Simulation summary

Measurements on unstrained OZn (P63mc) find a highest zone-centre phonon of 551.7 cm⁻¹ (single crystal, 10 K, inelastic neutron scattering). Calculations on OZn (under uniaxial strain of +2% in the [11-20] direction) with r2SCAN meta-GGA (remark: without LO-TO splitting) yield a highest zone-center phonon of 538 cm⁻¹.
Calculations on HfTiNi2 [R-3m] with r2SCAN meta-GGA yield a states at the Fermi level per eV per atom of its element (Hf 5d) of 0.39, a states at the Fermi level per eV per atom of its element (Ti 3d) of 0.77 and a states at the Fermi level per eV per atom of its element (Ni 3d) of 0.23.
Measurements on Zr0.5Ti0.5O2 (orthorhombic, Pbcn) find a density of 5.15 g/cm³ (theoretical density from unit cell). With r2SCAN meta-GGA, we obtain for ordered Zr0.5Ti0.5O2 [I41/a] (remark: elastically unstable) a density of 5.23 g/cm³.
With r2SCAN with HSE06 band edges, we obtain for AlP (001) covered by Au (remark: this method failed a lab check: a barrier's change between two contacts on one III–V crystal; this method failed a lab check: a barrier's change between two nitrides or other such compounds on Si or Ge) an electron barrier of 0.985 eV and a hole barrier of 1.27 eV.
With r2SCAN meta-GGA, we obtain for Cm3Si2S8I [C2/c] a net moment of 7 μB per formula unit and a magnetisation of 0.25 T.
Calculations on Cu2MgSiTe4 [I-42m] with r2SCAN+rVV10 yield a distance to the next valence band of 0.00 eV.
Calculations on InCrCl2F [P4/mmm] with r2SCAN+U shifted to the HSE06 gap yield a computed onset above band gap of 1.07 eV, an onset of direct absorption at 10 per μm of 2.94 eV, a direct absorption at 589 nm of 0.00 per μm and an efficiency of an ideal solar cell 0.5 μm thick by direct absorption of 6.9 %.
Calculations on Al4Se7Sn [Pc] with r2SCAN+rVV10 yield an elastic constant (C11) of 77.8 GPa, an elastic constant (C12) of 18.8 GPa, an elastic constant (C13) of 12.5 GPa, an elastic constant (C22) of 61.0 GPa, an elastic constant (C23) of 14.7 GPa and an elastic constant (C33) of 65.5 GPa.
With r2SCAN meta-GGA, we obtain for Mg2HfPd3 [Cmmm] a permittivity at 633 nm (ε1) of -8.0 and a permittivity at 633 nm (ε2) of 17.
With DFT (PBEsol), we obtain for GaN6Sc5 [C2/m] ((001) biaxial strain, ε = +2%) (remark: doubtful: the gap is so narrow that the bands may be inverted) a hole mass (harmonic mean over directions) of 0.400 m_e.
Measurements on GaTe (C2/m) find a formation enthalpy of -78 kJ/mol (298 K, calorimetry). Measurements on GaTe (monoclinic, C2/m) find a density of 5.44 g/cm³. Calculations on h-GaTe with r2SCAN+rVV10 yield an energy above hull of 0.0 meV/atom, a cohesive energy of 3.18 eV/atom, a density of 5.38 g/cm³ and a formation energy with spin-orbit coupling of -0.405 eV/atom.
Calculations on BrI2OTa [C2/m] with HSE06 hybrid DFT yield a computed least direct gap of 1.97 eV, a computed band gap with spin-orbit coupling of 1.87 eV and a computed least direct gap with spin-orbit coupling of 1.87 eV.
Calculations on Cs2Zn(SO4)2·6H2O [P21/c] with r2SCAN meta-GGA yield a bulk over shear modulus of 2.87, a longitudinal sound speed of 3.71 km/s, a transverse sound speed of 1.81 km/s, a mean sound speed of 2.03 km/s, a Debye temperature of 267 K and a minimum lattice thermal conductivity of 0.79 W/(m K).
Calculations on BiSeTe [C2/m] (calculated at 300 K) with r2SCAN+rVV10 yield a lattice thermal conductivity of 1.6 W/(m K), an isotopically pure lattice thermal conductivity of 1.6 W/(m K), a lattice thermal conductivity in 100 nm grains of 1.1 W/(m K), a lattice thermal diffusivity of 1.2 mm²/s, an isochoric heat capacity of 1.30 MJ/(m³ K) and a heat capacity weighted anharmonic linewidth percent of frequency of 2.5.
With HSE06 hybrid DFT, we obtain for Sn on Ta's site in amorphous Ta2O5 (mean over sites) (remark: this method failed its lab check; a learned potential made the glass) an effective correlation energy U (charge -2) of -1.49 eV.
With r2SCAN meta-GGA, we obtain for Ca2Ni3AlAs4 [P-4m2] a quadrupole coupling size (Al) of 1.50 MHz and a highest NQR line (Al) of 0.449 MHz.